{"compound": "Ti6Cd2Cu", "space_group": "Fmmm", "system": "+2.25% uniaxial strain along [010]", "method": "r2SCAN", "volume [Å³ per atom]": 17.2}
{"compound": "crawfordite (Na3Sr(CO3)(PO4))", "lab value": "volume 12.51 Å³/atom (diffraction)", "method": "r2SCAN", "volume [Å³ per atom]": 12.7}
{"compound": "Cd2ZnTe3", "space_group": "P3m1", "method": "SevenNet-0 (machine-learned potential)", "volume [Å³ per atom]": 34.1}
{"compound": "AlBN2", "space_group": "P3m1", "system": "at 2.5 GPa", "method": "WC", "volume [Å³ per atom]": 8.2}